| Formula | Symmetry | Case | Theory | Result | measured |
|---|---|---|---|---|---|
| CsSbO3 | R-3 | - | r²SCAN+rVV10 | electrons per atom (filled shells, O 2p) 5.1; band centre from the valence band top (filled shells, O 2p) -1.64 eV | - |
| GeO2 | I-42d | - | r²SCAN shifted to the HSE06 gap | refractive index at long wavelengths 1.60; electronic permittivity 2.55; refractive index at 589 nm 1.61; birefringence at long wavelengths 0.028; birefringence at 589 nm 0.028; Abbe number 51 | GeO2 (P42/mnm): electronic permittivity 4.4 (along c); GeO2 (amorphous): refractive index 1.606 (fused); GeO2 (hexagonal, P3121): size of the birefringence 0.04 |
| InAl2NP2 | P3m1 | - | PET-MAD-S 1.6 (machine-learned potential) | elastic constant C44 40.16 GPa; highest zone-centre vibration of the computed cell 693.0 cm⁻¹; Poisson's ratio (Hill average) 0.279; Vickers hardness (empirical estimate) 7.358 GPa; longitudinal speed of sound in a polycrystal 6.611 km/s; transverse speed of sound in a polycrystal 3.660 km/s | - |
| NaErSe2 | R-3m | evaluated at temperature T = 300 K | r2SCAN | lattice thermal conductivity (a) 4.3 W/(m K); lattice thermal conductivity (b) 4.3 W/(m K); lattice thermal conductivity (c) 1.4 W/(m K) | - |
| ScAg8In2 | C2/m | - | r2SCAN | interband ε2 (3 eV) 8.4; interband ε2 (5 eV) 4.0 | - |
| Ta1.25Nb3.75Si3 | I4/mcm | substitutionally disordered alloy | r2SCAN | formation energy -0.72 eV per atom | - |
| C5H12ClNO | P2_1/c | - | r²SCAN+rVV10 | formation energy -0.37 eV per atom | - |
| ScNi2Ir | P4/mmm | - | r2SCAN | Curie temperature 279 K; mean field temperature 341 K; Curie Weiss temperature 341 K; magnon bandwidth 568 meV | - |